[DFT-r2SCAN] monoclinic Sr3Ir2O7 in #13: maximum local spin magnetic moment μ_spin within a sphere = 0.35 μ_B; vs experiment: Sr3Ir2O7 (tetragonal Ruddlesden-Popper n=2, Ccce): ordered moment = 0.52 μB (for Ir, neutron diffraction)
[DFT-r2SCAN] monoclinic Ni7Si8 in #10: real relative permittivity (n² − k²) at 633 nm = 4.5, imaginary part of the dielectric function at 633 nm = 18
[DFT-r2SCAN] YSi5 in Immm: formation energy per atom = -0.10 eV atom⁻¹
[DFT-r2SCAN] monoclinic YBSe3 in #14: B–Se nearest-neighbor distance = 1.94 Å, Y–Se nearest-neighbor distance = 2.88 Å
[r²SCAN+rVV10] monoclinic Ba2P7I in #11: root mean square displacement (RMSD) of I along the crystallographic a axis at 298 K = 0.115 Å, rms displacement of I along the b axis at 298 K = 0.127 Å, u_rms,∥c(I, 298 K) = 0.114 Å
[DFT-r2SCAN] SrLaCoO4 in I4mm: powder d_eff = 22.1 pm/V, max. d_SHG (all polarizations parallel) = 27.7 pm/V, Miller coefficient = 0.165 pm/V
[r²SCAN+rVV10] monoclinic In2TiTa2Se6 in #12: bare conduction-electron plasma energy Ep = 2.11 eV, lowest principal unscreened plasma frequency = 1.28 eV, position of the lowest plasmon resonance = 18.57 eV, total solar absorptance of an opaque surface = 60 %, daylight transmission at 10 nm thickness = 46 %, spectral width of the hyperbolic regime = 0.07 eV
[DFT-r2SCAN] tetragonal CeRh2Ge2 in #139, (101)-oriented surface, Ge termination above Rh: Ce magnetic moment (topmost sites, within atomic spheres) = 1.05 μ_B
[DFT-r2SCAN] orthorhombic Mg6Pt5 in #65: density of states at the Fermi level = 0.30 per eV per atom
[r²SCAN+rVV10] monoclinic Cs2CrNp2S6 in #12: average QTAIM charge of Cs = 0.81 e, average QTAIM charge of Cr = 1.42 e, average QTAIM charge of Np = 1.96 e, average QTAIM charge of S = -1.16 e
[r²SCAN+rVV10 with HSE06 band edges] P-3c1 Mg4Nb2O9(0001) on F-43m CdTe(111)B: valence-band offset (Mg4Nb2O9 minus CdTe) = -2.80 eV, conduction-band offset (Mg4Nb2O9 minus CdTe) = 1.15 eV
[DFT-HSE06] rhombohedral Mg2Cd3S4Se in #160: a = 4.135 Å, lattice constant c = 50.71 Å, crystal density = 3.934 g/cm3, mean NN distance = 2.512 Å, minimum interatomic distance = 2.450 Å
[r²SCAN+rVV10] rhombohedral La7MnCl12 in #148: hole eff. mass (ab plane) = 26 mₑ, effective mass of holes in the c direction = 6.6 mₑ
[DFT-r2SCAN] hexagonal Ca4Mg3 in #191: plasma energy = 4.64 eV, RMS Fermi velocity = 5.65 ×10⁵ m/s, ρλ = 13.7 ×10⁻¹⁶ Ω m², lowest Drude plasma frequency = 4.52 eV, largest intraband plasma frequency = 4.70 eV, ρ0λ along the best axis = 13.3 ×10⁻¹⁶ Ω m²
[r²SCAN+rVV10 with HSE06 band edges] Cd3Te2Se in Cc, F on Se's site, in the growth that favours it most: defect formation energy with EF halfway between the VBM and CBM = 1.04 eV
[N12] monoclinic Na2TlInBr4 in #10, -3% uniaxial strain parallel to [100]: atomic volume = 31.1 Å³/atom
[DFT-r2SCAN] CaLaZn in I4mm: cohesive energy Ec = 2.68 eV atom⁻¹, crystal density = 4.40 g/cm3
[r²SCAN+rVV10] C7H12N2O3 in P-1: elastic stiffness C45 = -0.6 GPa, elastic stiffness C46 = 1.3 GPa, elastic stiffness C56 = 0.0 GPa
[revPBE+D3] L12 ZrRh3: formation energy per atom = -0.72 eV atom⁻¹
[r²SCAN+U] Sr3NiIrO6 in R-3c: u_rms,∥c(Sr, 298 K) = 0.079 Å, 298 K rms displacement ⟨u_⊥c²⟩^(1/2) of strontium atoms = 0.076 Å, u_rms,∥c(Ni, 298 K) = 0.082 Å, 298 K rms displacement ⟨u_⊥c²⟩^(1/2) of nickel atoms = 0.100 Å, u_rms,∥c(Ir, 298 K) = 0.054 Å, 298 K rms displacement ⟨u_⊥c²⟩^(1/2) of iridium atoms = 0.057 Å
[DFT-r2SCAN] MgHfPd2Bi2 in I-42d: elastic stiffness C11 = 136 GPa, elastic stiffness C12 = 77.1 GPa, elastic stiffness C13 = 74.4 GPa, elastic stiffness C33 = 137 GPa, elastic stiffness C44 = 43.2 GPa, elastic stiffness C66 = 39.6 GPa
[SCAN] hexagonal Hf3ZrMo2N6 in #187 (remark: doubtful: it includes the strain energy of another functional's geometry): formation energy per atom = -1.23 eV atom⁻¹
[r²SCAN+rVV10] orthorhombic ZrSeS in #31: bulk modulus under hydrostatic loading = 27.3 GPa
[OFR2] tetragonal Ta3MoCo2Cu2 in #99 (remark: doubtful: it includes the strain energy of another functional's geometry): formation energy per atom = 0.06 eV atom⁻¹